Simulation summary

With PBEsol ΔSCF, scaled to measurement, we obtain for GdCsI4 [Pbcm] an estimated energy of Ce³⁺'s lowest 4f-5d absorption of 3.27 eV.

With PBEsol ΔSCF, scaled to measurement, we obtain for AlBeY2BO7 [P21] an estimated energy of Ce³⁺'s lowest 4f-5d absorption of 3.20 eV.

With PBEsol ΔSCF, scaled to measurement, we obtain for tricalcium aluminate (Ca3Al2O6) [I4/mmm] an estimated energy of Ce³⁺'s lowest 4f-5d absorption of 1.73 eV.

With r2SCAN+U ΔSCF, scaled to measurement, we obtain for Al2Sr3N4 [Pnna] an estimated energy of Ce³⁺'s lowest 4f-5d absorption of 2.27 eV.